crystal & symmetry & case & lab value & theory & result \\
\hline
Hf₂AuBe₂ & P4/mbm, tetragonal & element: Au & - & PBEsol, harmonic, at constant volume & isochoric heat capacity at T = 298 K from harmonic lattice dynamics (DFT-PBEsol) 104.5 J/(mol K) \\
In4SbN3 & P-43m & - & - & GGA-PBEsol & mean linear thermal expansivity at 300 K 5.329 ppm/°C; macroscopic Grüneisen parameter at 300 K 0.790; C_p at 300 K 177.52 J/(mol K); S(298.15 K) 249.36 J/(mol K) \\
NbAs & I4₁md, tetragonal & - & heat capacity = 46.08 J/(mol K) (Weyl semimetal phase, single crystal, 300 K, thermal relaxation calorimetry) & GGA-PBEsol & minimum optical phonon frequency ω_min at the Γ point (imaginary modes negative) 150.0 cm-1; mean linear thermal expansivity at 300 K 6.160 ppm/°C; macroscopic Grüneisen parameter at 300 K 1.471; C_p at 300 K 45.94 J/(mol K); S(298.15 K) 53.64 J/(mol K) \\
KYS2 & R-3m & - & - & GGA-PBEsol & minimum optical phonon frequency ω_min at the Γ point (imaginary modes negative) 106.7 cm-1; mean linear thermal expansivity at 300 K 14.98 ppm/°C; linear thermal expansion coefficient perpendicular to the c axis at 300 K 11.84 ppm/°C; α_c at 300 K 21.27 ppm/°C; macroscopic Grüneisen parameter at 300 K 1.359; C_p at 300 K 95.08 J/(mol K) \\
MoCrC₂ & P-6m2, hexagonal & - & - & PBEsol, quasi-harmonic to first order, at constant pressure & C_p at 300 K (PBEsol) 68.8 J/(mol K) \\
LuThRh₈B₈ & P-4m2, tetragonal & - & - & PBEsol, quasi-harmonic to first order, at constant pressure, with the electrons' part, if any & C_p at 300 K (PBEsol) 380 J/(mol K) \\
Al₂PAs & P3m1, trigonal & - & - & GGA-PBEsol & minimum optical phonon frequency ω_min at the Γ point (imaginary modes negative) 82.74 cm-1; mean linear thermal expansivity at 300 K 3.062 ppm/°C; linear thermal expansion coefficient perpendicular to the c axis at 300 K 3.170 ppm/°C; α_c at 300 K 2.847 ppm/°C; macroscopic Grüneisen parameter at 300 K 0.443; C_p at 300 K 85.72 J/(mol K) \\
pyrite FeS2 & Pa-3 & - & linear thermal expansion coefficient = 9.25 10⁻⁶/K (283 to 338 K, precision X-ray powder diffraction), Grüneisen parameter = 1.47 (298 K, from measured expansion, compressibility, heat capacity), heat capacity = 62.17 J/(mol K) (298 K), standard entropy = 53 J/(mol K) (β, cubic) & GGA-PBEsol & minimum optical phonon frequency ω_min at the Γ point (imaginary modes negative) 222.2 cm-1; mean linear thermal expansivity at 300 K 7.211 ppm/°C; macroscopic Grüneisen parameter at 300 K 1.498; C_p at 300 K 60.78 J/(mol K); S(298.15 K) 49.74 J/(mol K) \\
ullmannite-type IrSbS & - & element: Sb & - & r2SCAN, harmonic, at constant volume & constant-volume heat capacity at 298 K (r2SCAN, harmonic approximation) 67.8 J/(mol K) \\
defect chalcopyrite CdAl2S4 & I-4 & - & - & GGA-PBEsol & mean linear thermal expansivity at 300 K 6.973 ppm/°C; macroscopic Grüneisen parameter at 300 K 0.528; C_p at 300 K 151.41 J/(mol K); S(298.15 K) 190.47 J/(mol K) \\
CsCu₂SCl & R-3m, rhombohedral & element: Cu & - & PBEsol, harmonic & edge ratio ν_high/ν_low of the lowest-frequency vibrational band gap calculated with PBEsol (1 if no gap opens) 1.63; ZPE (PBEsol) 27.6 meV atom⁻¹; PBEsol vibrational entropy S_vib at 298 K 218.0 J/(mol K); isochoric heat capacity at T = 298 K from harmonic lattice dynamics (DFT-PBEsol) 116.5 J/(mol K); PBEsol copper phonon band center 136 cm-1 \\
Ca₂SeS & P4/mmm, tetragonal & - & - & GGA-PBEsol & mean linear thermal expansivity at 300 K 14.46 ppm/°C; macroscopic Grüneisen parameter at 300 K 1.503; C_p at 300 K 95.60 J/(mol K); S(298.15 K) 126.32 J/(mol K) \\
MgBeSi & P6₃/mmc, hexagonal & element: Mg & - & a learned potential, harmonic, at constant volume, on a structure that the potential relaxed and DFT didn't & constant-volume heat capacity C_V at 298 K (MLIP, harmonic approximation) 61.8 J/(mol K) \\
La₅S₈I₁₅ & Cm, monoclinic & - & - & a learned potential, harmonic, on a structure that the potential relaxed and DFT didn't & upper edge divided by lower edge of the lowest-frequency gap in the phonon spectrum computed with a machine-learning force field (1 without a gap) 1.14; zero-point energy from a machine-learned potential 24.5 meV atom⁻¹; vibrational entropy at 298 K from a machine-learning potential 1243 J/(mol K) \\
ScAu₂ & I4/mmm, tetragonal & - & - & GGA-PBEsol & S(298.15 K) 121.47 J/(mol K) \\
Au & Fm-3m, cubic & - & linear thermal expansion coefficient = 14.4 10⁻⁶/K (273 to 373 K), Grüneisen parameter = 3.03 (293 K, from expansion), heat capacity = 25.4 J/(mol K) (293 K), standard entropy = 47.4 J/(mol K) (fcc, 298.15 K) & GGA-PBE & mean linear thermal expansivity at 300 K 18.57 ppm/°C; macroscopic Grüneisen parameter at 300 K 3.402; C_p at 300 K 26.21 J/(mol K); S(298.15 K) 51.05 J/(mol K) \\
RbBeP & C2/m, monoclinic & - & - & PBEsol, harmonic & edge ratio ν_high/ν_low of the lowest-frequency vibrational band gap calculated with PBEsol (1 if no gap opens) 1.32; ZPE (PBEsol) 48.3 meV atom⁻¹; PBEsol vibrational entropy S_vib at 298 K 93.9 J/(mol K) \\
Re₃SnAs₃P₃ & Fmm2, orthorhombic & element: Sn & - & a learned potential, harmonic, at constant volume, on a structure that the potential relaxed and DFT didn't & constant-volume heat capacity C_V at 298 K (MLIP, harmonic approximation) 223 J/(mol K) \\
Na₂ZnNiO₄ & P2/c, monoclinic & - & - & r2SCAN, harmonic & band-edge frequency ratio f_upper/f_lower of the first phononic bandgap calculated with r2SCAN (1 if no gap exists) 1; vibrational zero-point energy at the r²SCAN level 64.0 meV atom⁻¹; DFT (r2SCAN) vibrational entropy at T = 298 K 145.6 J/(mol K) \\
RbAlGe₂O₆ & Cmcm, orthorhombic & - & - & PBEsol, harmonic, at constant volume & isochoric heat capacity at T = 298 K from harmonic lattice dynamics (DFT-PBEsol) 180 J/(mol K) \\
RuCuAl & F-43m, cubic & - & - & PET-OMAD-S (machine-learned potential) & minimum optical phonon frequency ω_min at the Γ point (imaginary modes negative) 223.5 cm-1; mean linear thermal expansivity at 300 K 11.12 ppm/°C; macroscopic Grüneisen parameter at 300 K 2.077; C_p at 300 K 69.99 J/(mol K); S(298.15 K) 98.19 J/(mol K) \\
hexagonal VB₂ & - & - & linear thermal expansion coefficient = 7.6 10⁻⁶/K, linear thermal expansion coefficient = 4.7 10⁻⁶/K (in the basal plane, 300 K, high-temperature X-ray powder diffraction), heat capacity = 46.98 J/(mol K) (298 K) & GGA-PBEsol & minimum optical phonon frequency ω_min at the Γ point (imaginary modes negative) 486.0 cm-1; mean linear thermal expansivity at 300 K 5.377 ppm/°C; linear thermal expansion coefficient perpendicular to the c axis at 300 K 3.418 ppm/°C; α_c at 300 K 9.293 ppm/°C; macroscopic Grüneisen parameter at 300 K 1.463; C_p at 300 K 45.57 J/(mol K) \\
CaMg₂N₂ & P-3m1, trigonal & - & - & PET-OMAD-S (machine-learned potential) & S(298.15 K) 87.80 J/(mol K) \\
LiAg & R-3m, rhombohedral & - & - & GGA-PBEsol & mean linear thermal expansivity at 300 K 31.94 ppm/°C; macroscopic Grüneisen parameter at 300 K 1.921; C_p at 300 K 47.34 J/(mol K); S(298.15 K) 67.70 J/(mol K) \\
half-Heusler ScRhTe & - & element: Te & - & PBEsol, harmonic & edge ratio ν_high/ν_low of the lowest-frequency vibrational band gap calculated with PBEsol (1 if no gap opens) 1.18; ZPE (PBEsol) 31.4 meV atom⁻¹; PBEsol vibrational entropy S_vib at 298 K 97.5 J/(mol K); isochoric heat capacity at T = 298 K from harmonic lattice dynamics (DFT-PBEsol) 70.5 J/(mol K); PBEsol tellurium phonon band center 141 cm-1; Te RMS thermal displacement per Cartesian direction at 298 K from PBEsol 0.069 Å \\
BiZnO2Cl & P4mm & - & - & PBEsol, harmonic & edge ratio ν_high/ν_low of the lowest-frequency vibrational band gap calculated with PBEsol (1 if no gap opens) 1; ZPE (PBEsol) 45.0 meV atom⁻¹; PBEsol vibrational entropy S_vib at 298 K 142.5 J/(mol K) \\
Ca₃Pd₂Zn₄Ga₅ & Immm, orthorhombic & - & - & PBEsol, quasi-harmonic to first order, at constant pressure, with the electrons' part, if any & C_p at 300 K (PBEsol) 351 J/(mol K) \\
Ti2Ag & I4/mmm & - & - & PET-OMAD-S (machine-learned potential) & minimum optical phonon frequency ω_min at the Γ point (imaginary modes negative) 117.3 cm-1; mean linear thermal expansivity at 300 K 11.38 ppm/°C; macroscopic Grüneisen parameter at 300 K 1.491; C_p at 300 K 71.25 J/(mol K); S(298.15 K) 97.98 J/(mol K) \\
L21 HfPd₂Al & - & - & linear thermal expansion coefficient = 14 10⁻⁶/K (cubic Heusler, 293 to 723 K, high-temperature powder x-ray diffraction) & GGA-PBEsol & minimum optical phonon frequency ω_min at the Γ point (imaginary modes negative) 81.45 cm-1; mean linear thermal expansivity at 300 K 11.77 ppm/°C; macroscopic Grüneisen parameter at 300 K 2.441; C_p at 300 K 99.56 J/(mol K); S(298.15 K) 164.76 J/(mol K) \\
zinc-blende MgTe & - & - & MgTe (phase not stated): standard entropy = 74.5 J/(mol K) (298 K) & DFT-LDA & mean linear thermal expansivity at 300 K 3.601 ppm/°C; macroscopic Grüneisen parameter at 300 K 0.352; C_p at 300 K 46.86 J/(mol K); S(298.15 K) 76.68 J/(mol K) \\
CdSc₂Se₄ & I-4, tetragonal & - & - & PET-OMAD-S (machine-learned potential) & minimum optical phonon frequency ω_min at the Γ point (imaginary modes negative) 49.42 cm-1; mean linear thermal expansivity at 300 K -4.612 ppm/°C; macroscopic Grüneisen parameter at 300 K -0.225; C_p at 300 K 165.06 J/(mol K); S(298.15 K) 285.74 J/(mol K) \\
CsNd₂CuSe₄ & Cmcm, orthorhombic & - & - & PBEsol, harmonic, at constant volume & isochoric heat capacity at T = 298 K from harmonic lattice dynamics (DFT-PBEsol) 193.6 J/(mol K) \\